Nb7Fe3B8 (hexagonal Nb7Fe3B8 type, P6/mmm, Z = 1, powder X-ray diffraction) by measurement -> unit cell volume 198.2 Å³